With DD-r2SCANH with spin-orbit coupling, we obtain for δ-GaSe a calculated band gap E$_g$ of 2.20 eV. Experimentally, GaSe (P63mc) has a band gap of 3.0 eV (film, 2 layers, 77 K, scanning tunnelling spectroscopy).